Computed values

Q: What does r²SCAN+rVV10 give for wurtzite ZnTe?
A: The average linear thermal expansion coefficient at 1000 K is 8.7 10⁻⁶/K and the average linear thermal expansion coefficient at 1300 K is 8.7 10⁻⁶/K.

Q: What does r2SCAN give for AlGa2PdCa (Imm2)?
A: The resistivity × MFP, worst axis is 12.3 ×10⁻¹⁶ Ω m².

Task: estimate the r²SCAN+rVV10 result for InSb(110)/LaInO3(100).
Answer: work of separation 0.642 J m-2, shortest nearest-neighbor distance across the interface 2.13 Å and interface dipole potential step ΔV 0.579 eV

Task: estimate the r2SCAN result for TiCu2S3 (C2/m).
Answer: average partial charge on copper by Bader partitioning 0.50 e, average partial charge on titanium by Bader partitioning 1.78 e and average partial charge on sulfur by Bader partitioning -0.92 e

Q: What does optB86b-vdW give for the RhU2C2(001) surface (I4/mmm) (12.3 Å film)?
A: The DOS within ~0.2 eV of EF is 1.671 states/eV per atom, the spin polarization near the Fermi level is 60.23 % and the max. atomic spin moment ms is 1.225 μB.

Q: What does r2SCAN give for MnCuSbS4 (Imma)?
A: The formation enthalpy is -0.50 eV per atom.

Task: estimate the r²SCAN+rVV10 shifted to the HSE06 gap result for C7H4N4O3Zn (P21/c).
Answer: n(589 nm) at 30° from the a axis 1.59, refractive index at 589 nm for light polarized along b 1.91 and n at 589 nm along the indicatrix axis 50° from the crystallographic c axis 2.06

Task: estimate the BLYP result for ScSmO3 (Pnma).
Answer: formation enthalpy -3.63 eV per atom

Q: What does r2SCAN give for ZrTiGaC (Pm) (1 + 1 superlattice)?
A: The calculated density is 6.025 g cm⁻³, the average nearest-neighbor distance is 2.314 Å, the lattice parameter a is 5.571 Å, the unit-cell edge length b is 3.199 Å, the unit-cell parameter c is 7.081 Å and the β angle of the conventional unit cell is 105.3 °.

Task: estimate the r²SCAN+U shifted to the HSE06 gap result for Li4CoFe3P4O16 (Pm).
Answer: E_onset (direct absorption, α = 1/μm) 4.52 eV, calculated E_onset − Eg 1.11 eV, E_onset (direct absorption, α = 10/μm) 6.42 eV, direct optical absorption coefficient α at λ = 589 nm 0.00 per μm and ideal solar cell efficiency η (thickness L = 0.5 μm, direct absorption) 0.1 %

Q: What does PBEsol give for PbIr2 (Pnma) (on the lattice of Ir2Sn)?
A: The ΘD (elastic) is 262.2 K.

Task: estimate the PBEsol result for InLiRbCsH6 (P3m1) (+1.6% biaxial strain in the (0001) plane).
Answer: static dielectric constant ε0 11.4

Q: What does DD-r²SCANH give for alpha-N (Pa-3) (at 1.5 GPa)?
A: The calculated Eg is 13.83 eV.
In the lab, N2 (Pa-3) shows an optical gap of 8.5 eV (film, 6 K, VUV absorption).

Q: What does r2SCAN give for RuCa3C4 (C2/m) (remark: metallic, and in good metals electrons carry most of the heat)?
A: The K/μ is 2.47, the longitudinal speed of sound is 5.73 km/s, the shear wave velocity is 2.94 km/s, the average sound velocity is 3.29 km/s, the Debye characteristic temperature is 390 K and the κ_min is 1.0 W m⁻¹ K⁻¹.

Task: estimate the r2SCAN result for MgTe2O5 (Pbcn).
Answer: compression modulus 65 GPa

Task: estimate the r2SCAN result for MgNi6Al5 (Immm).
Answer: EFG tensor eigenvalue Vzz for Mg -0.07 ×10²¹ V/m², quadrupole asymmetry parameter for magnesium 0.67, Mg NQCC (absolute value) 0.344 MHz and highest ν_NQR(Mg) 0.096 MHz

Task: estimate the r2SCAN result for AcRhAs2O8 (C2/m).
Answer: formation enthalpy -1.84 eV per atom

Task: estimate the r2SCAN result for MoZnN2 (P63mc).
Answer: convex hull distance ΔE_hull 8 meV/atom, E_coh per atom 4.60 eV per atom and calculated density 7.49 g cm⁻³

Q: What does HSE06 + SOC give for hole-type charge carriers in PdZnF6 (R-3)?
A: The max. power factor/τ (T = 300 K) is 19 ×10¹⁰ W/(m K² s), the max. power factor/τ (T = 600 K) is 23 ×10¹⁰ W/(m K² s) and the max. power factor/τ (T = 900 K) is 22 ×10¹⁰ W/(m K² s).

Q: What does MACE-MPA-0 (machine-learned potential) give for Rb3SbTe3 (R3m) (on the lattice of Cs3SbTe3) (remark: without LO-TO splitting)?
A: The highest-frequency Γ mode without LO–TO splitting is 145 cm^-1.

Q: What does r2SCAN give for BiAsO3 (P21/c)?
A: The EFG tensor eigenvalue Vzz for Bi is -43.1 ×10²¹ V/m², the quadrupole asymmetry parameter for bismuth is 0.38, the Bi NQCC (absolute value) is 439 MHz, the highest ν_NQR(Bi) is 72.4 MHz, the EFG tensor eigenvalue Vzz for As is -24.7 ×10²¹ V/m² and the quadrupole asymmetry parameter for arsenic is 0.23.

Q: What does r²SCAN+D3(BJ) give for SiBr2Cl (C2/m) (at 1 GPa) (remark: without LO-TO splitting)?
A: The highest-frequency Γ mode without LO–TO splitting is 597 cm^-1.

Task: estimate the r2SCAN result for the Ga4Ti2Sc(101) surface (I4/mmm).
Answer: workfunction 4.52 eV

Task: estimate the HSE06 result for RhFeBaP2 (I-4m2).
Answer: volume per atom 18.6 Å³/atom